Calculated properties

| Formula | Space group | System | lab value | Theory | Volume [Å³/atom] |
|---|---|---|---|---|---|
| Ra2PbF6 | Immm | - | - | r2SCAN meta-GGA | 20.2 |
| tetragonal ZrH<sub>2</sub> | - | - | volume = 9.13 Å³/atom (diffraction) | r2SCAN meta-GGA | 9.2 |
| 3C-Ag | - | - | volume = 17.05 Å³/atom (293 K, diffraction) | DFT (PBE) | 17.8 |
| strontium iron gallium oxide Sr<sub>2</sub>FeGaO<sub>5</sub> | Ima2 | - | - | r2SCAN+U | 13.5 |
| cadmium zinc chloride CdZnCl<sub>4</sub> | I-4 | - | - | r2SCAN meta-GGA | 28.2 |
| Ni2In-type BaF<sub>2</sub> | - | - | BaF2 (Fm-3m): volume = 19.86 Å³/atom (diffraction) | PBE0 | 17.1 |
| BaPdSb | P213 | - | - | r2SCAN meta-GGA | 30.3 |
| mercury indium selenide HgIn<sub>2</sub>Se<sub>4</sub> | I-4 | - | volume = 28.00 Å³/atom (diffraction) | HSE06+D3 | 27.5 |
| intermetallic Mg<sub>6</sub>PtCd<sub>2</sub> | P-62m | - | - | r2SCAN meta-GGA | 20.3 |
| lithium beryllium hydride Li<sub>3</sub>BeH<sub>5</sub> | P-43m | - | - | r2SCAN meta-GGA | 8.2 |
| ZnAl<sub>2</sub>SiP<sub>4</sub> | Pmc2<sub>1</sub> | - | - | r2SCAN+rVV10 | 19.6 |
| K<sub>2</sub>NbO<sub>3</sub>F | I4mm | - | - | r2SCAN+rVV10 | 15.1 |
| WC-type NbN | - | (11-20) biaxial strain, ε = +1% | unstrained NbN (P-6m2): volume = 10.44 Å³/atom (diffraction) | PET-OMAD-S (machine-learned potential) | 10.8 |
| cobalt iron oxide CoFe<sub>3</sub>O<sub>6</sub> | R3 | - | - | DFT (PBE) | 9.7 |
| Li<sub>4</sub>IBr<sub>3</sub> | Pm-3m | - | - | PET-OMAD-S (machine-learned potential) | 21.5 |
| antifluorite K<sub>2</sub>S | - | - | volume = 33.65 Å³/atom (diffraction) | DFT (PBEsol) | 33.0 |
| K<sub>3</sub>Sb<sub>3</sub>O<sub>8</sub> | P-3m1 | - | - | r2SCAN meta-GGA | 17.2 |
| KPbNbTcO<sub>6</sub> | F-43m | - | - | r2SCAN meta-GGA | 12.7 |
| CdSeO<sub>3</sub> | R-3c | - | CdSeO3 (Pnma): volume = 13.43 Å³/atom (298 K, diffraction) | DFT-LDA | 13.9 |
| CoOF | P2<sub>1</sub>2<sub>1</sub>2<sub>1</sub> | - | - | r2SCAN+U | 9.8 |
| zinc-blende InAs | F-43m | at p = 3 GPa | InAs (F-43m) at ambient pressure: volume = 27.79 Å³/atom (diffraction) | PET-OMAD-S (machine-learned potential) | 26.9 |
| yttrium platinum silicide YPtSi | Pnma | - | - | r2SCAN+rVV10 | 18.5 |
| intermetallic CoNiAl | P-3m1 | - | - | r2SCAN meta-GGA | 11.6 |
| titanium iron cobalt arsenide Ti<sub>3</sub>Fe<sub>2</sub>CoAs<sub>3</sub> | Amm2 | - | - | r2SCAN meta-GGA | 13.7 |